First-principles data

## monoclinic Ge₄SiSe₆ in #9
r²SCAN+rVV10 results
volume per atom: 27.3 Å3/atom

## orthorhombic ordered SnTe₀.₅Se₀.₅ in #26
r²SCAN+rVV10 results
volume per atom: 29.9 Å3/atom

## triclinic Co₂Zr₂TaN₅ in #2
r2SCAN results
volume per atom: 11.8 Å3/atom

## Ba3Sn in P63/m
r2SCAN results
volume per atom: 46.0 Å3/atom

## ScSBr in C2/m
r²SCAN+D3(BJ) results
volume per atom: 27.9 Å3/atom

## V4WCr in P4/mmm
r2SCAN results
volume per atom: 13.3 Å3/atom

## monoclinic Na₃PaNp₂N₆ in #12
r2SCAN results
volume per atom: 15.2 Å3/atom

## trigonal ZnP₂ in #164
rVV10 results
volume per atom: 16.9 Å3/atom
experiment: ZnP2 (P43212): volume = 19.82 Å³/atom (diffraction)